Calculated properties

rhombohedral thallous iodate [R3m] by GGA-PBEsol (remark: without LO-TO splitting) -> highest zone-center phonon frequency 695 cm-1
beta-RbCuC2 by r²SCAN (remark: without LO-TO splitting) -> highest zone-center phonon frequency 1986 cm-1; vs measured: RbCuC2 (P42/mmc): highest zone-centre phonon = 1949 cm⁻¹ (powder, FT-Raman)
In3Al2AsSb4 [R3m], at 2 GPa by r²SCAN (remark: without LO-TO splitting) -> highest zone-center phonon frequency 362 cm-1
monoclinic Mg2Hg2Zn3S7 [Cm] by MACE-MPA-0 (machine-learned potential) (remark: without LO-TO splitting) -> highest zone-center phonon frequency 352 cm-1
B1 lanthanum monosulphide by HSEsol (remark: without LO-TO splitting) -> highest zone-center phonon frequency 274 cm-1
Mg6SeTe5 [R3], +2% biaxial strain in the (10-10) plane by HSE06 (remark: without LO-TO splitting) -> highest zone-center phonon frequency 270 cm-1
monoclinic C14H16N14Zn [C2/m] by r2SCAN+rVV10 (remark: without LO-TO splitting) -> highest zone-center phonon frequency 3273 cm-1
tetragonal dicobalt boride [I4/mcm], (001) plane strained biaxially by +1.6% by r²SCAN (remark: without LO-TO splitting) -> highest zone-center phonon frequency 504 cm-1